Computed values

Calculations on a La(Zr)-Ti(Zr) pair in m-zirconium oxide with r2SCAN meta-GGA yield a lowest energy found relative to the nearest-neighbour configuration for defects 4.56 Å apart in charge state -1 of 0.34 eV.
Calculations on Am3NbO6 in P21/c with r2SCAN meta-GGA yield a shortest Nb–O bond length of 2.01 Å and a shortest Am–O bond length of 2.35 Å.
Calculations on HfNiPdAl in P6_3mc, No. 186 with r2SCAN meta-GGA yield an occupation n_3p per Al atom of 2.5 and a DOS-weighted average of E − EF over occupied Al 3p states of -3.03 eV.
With r2SCAN meta-GGA, we obtain for Ta6Nb5Rh in Immm, No. 71 an ε2^inter(3 eV) of 17 and an ε2^inter(5 eV) of 17.
With DFT-LDA, we obtain for a sheet of GaAlSeS (two layers, turned 180°, Se over S) an interlayer binding energy Eb of the two sheets of 0.075 J m-2.
With r2SCAN+U, we obtain for MnTiO4 in Cccm, No. 66 an average Mn Bader charge of 1.97 e, an average Ti Bader charge of 2.42 e and an average O Bader charge of -1.10 e.
Calculations on CaTa4O11 in P6322 (at 600 K) with r2SCAN meta-GGA yield a median mean free path of heat carriers of 10 nm, a median group velocity of heat-carrying phonons of 2.8 km s⁻¹ and a median τph (heat carriers) of 2.4 ps.
Calculations on a F(O)-Mg(Hf) pair in monoclinic hafnium dioxide with HSE06 hybrid DFT yield a binding energy Eb for Fermi energy at mid-gap (positive means attraction) of 1.04 eV, a binding energy Eb for Fermi energy at the conduction band edge (positive means attraction) of 0.83 eV and a binding energy Eb for neutral defects (positive means attraction) of 4.67 eV.
With DFT (PBEsol), we obtain for NaCl-type strontium selenide an effective isotropic shear modulus μ of 29.2 GPa, an isotropic Young's modulus of 72.2 GPa, a polycrystalline Poisson's ratio ν of 0.235, an elastic stiffness constant C11 of 106 GPa, an elastic stiffness constant C12 of 14.8 GPa and an elastic stiffness constant C13 of 14.8 GPa.
Calculations on TaNbWMo in P4/nmm with HSE12s (remark: doubtful: it includes the strain energy of another functional's geometry) yield a configurational energy (F-43m ordering taken as zero) of -4.718 meV/atom.
With r2SCAN with HSE06 band edges, we obtain for the Cl(O) defect in breyite (calcium metasilicate) in P-1, No. 2 (on the 2i (0.41, 0.38, 0.41) site) a zero-phonon line for hole capture in charge state -1 of 4.32 eV, a lattice relaxation energy for hole capture by the -1 charge state of 1.62 eV, an average phonon energy for hole capture in charge state -1 of 64 meV, a Huang–Rhys factor S (lower bound, hole capture, q = -1) of 25.4, a classical activation energy for non-radiative capture of a hole by the defect with charge -1 of 1.12 eV and a photoluminescence peak energy for radiative recombination of a valence-band hole with the defect in charge state -1 of 2.70 eV.
Calculations on Fm-3m Pd(110) on Pm-3n V3Sb(110) with r2SCAN+rVV10 yield a work of separation of 5.96 J m-2, a shortest interatomic distance across the interface of 2.35 Å and a V_CPD of 0.908 eV.
With r2SCAN meta-GGA, we obtain for LiTiO2 in I41/amd a magnitude of the largest tight-binding hopping matrix element of the frontier d bands of 0.519 eV, a spread of the on-site energies of the frontier d orbitals of 0.19 eV, a frontier d-band width W of 3.20 eV and a number of dimensions spanned by the strong hopping paths of 3.
Calculations on Ga2S3 in Cm with r2SCAN and r2SCAN+rVV10 (remark: signs depend on the cell's orientation) yield a r62 (ionic) of -0.56 pm/V, a r42 (ionic) of -1.03 pm/V, a r31 (ionic) of 0.33 pm/V, a r53 (ionic) of 0.22 pm/V, a r13 (ionic) of -0.44 pm/V and a r33 (ionic) of -0.24 pm/V.
With r2SCAN+D3(BJ), we obtain for Si3CSe8 in C2 a hole effective mass (harmonic mean over directions) of 1.047 mₑ.
Calculations on Mn2RhB2 in Cmmm (+4.5% shear strain between [010] and [001]) with r2SCAN meta-GGA yield a lowest zone-center optical phonon frequency (negative if imaginary) of 193.2 1/cm.
With r2SCAN+rVV10 with HSE06 band edges, we obtain for the Mg2SiO4(101) (Pnma)/BaSnO3(100) (Pm-3m) heterojunction a valence band offset (Mg2SiO4 relative to BaSnO3) of -0.655 eV and a conduction band offset (Mg2SiO4 relative to BaSnO3) of 3.54 eV.
Calculations on TaNiAs in Pnma, No. 62 with r2SCAN meta-GGA yield a Fermi-level DOS projected onto Ta 5d orbitals (per eV per Ta atom) of 0.19, a Fermi-level DOS projected onto Ni 3d orbitals (per eV per Ni atom) of 0.11, a Fermi-level DOS projected onto As 4s orbitals (per eV per As atom) of 0.004 and a Fermi-level DOS projected onto As 4p orbitals (per eV per As atom) of 0.037.
With r2SCAN+rVV10, we obtain for Rb2UPuSe6 in Fm-3m a volume per atom of 32.0 Å^3/atom.
Calculations on Cs2TeBr2F4 in I4/mmm, No. 139 with r2SCAN+rVV10 yield a theoretical electronic band gap of 2.67 eV.
Calculations on p-type transport in ZnWN2 in P6_3mc, No. 186 with r2SCAN + spin-orbit coupling (remark: The undoped crystal's own electrons and holes change the coefficient by 10 μV/K or more up to 10¹⁹ per cm³ at 300 K, up to 10²⁰ at 600 K and up to 10²⁰ at 900 K, and the second set's often at heavier doping and lower temperature too. Those values, of which some even have their sign reversed, hang on the overlap, and on giving electrons and holes the same relaxation time. r2SCAN can close a real gap. HSE06 gives these bands a gap of 0.35 eV) yield a thermopower at 900 K for a doping level of 1e+18 cm⁻³ of -80 μV/K and a thermopower at 900 K for a doping level of 1e+19 cm⁻³ of -72 μV/K.
Calculations on Fdd2 Au2O3(100) on R-3m YOF(0001) with r2SCAN+rVV10 with HSE06 band edges yield a valence band offset (Au2O3 relative to YOF) of 0.0915 eV and a conduction band offset (Au2O3 relative to YOF) of -4.07 eV.
Calculations on Sr2AuZn4Si3 in P-4m2, No. 115 with r2SCAN meta-GGA yield a plasma frequency of 4.42 eV, a √⟨v_F²⟩ of 7.44 ×10⁵ m/s, a figure of merit ρ0λ of 19.9 ×10⁻¹⁶ Ω m², a smallest intraband plasma frequency of 2.65 eV, a maximum plasma frequency of 5.08 eV and a ρλ along the most favorable axis of 15.2 ×10⁻¹⁶ Ω m².
Calculations on C22H12S4 in P-1, No. 2 (under 1 GPa pressure) with HSE06+D3 yield a volume per atom of 10.5 Å^3/atom. Experiment gives C22H12S4 (P-1) at ambient pressure a volume of 10.92 Å³/atom (93 K, diffraction).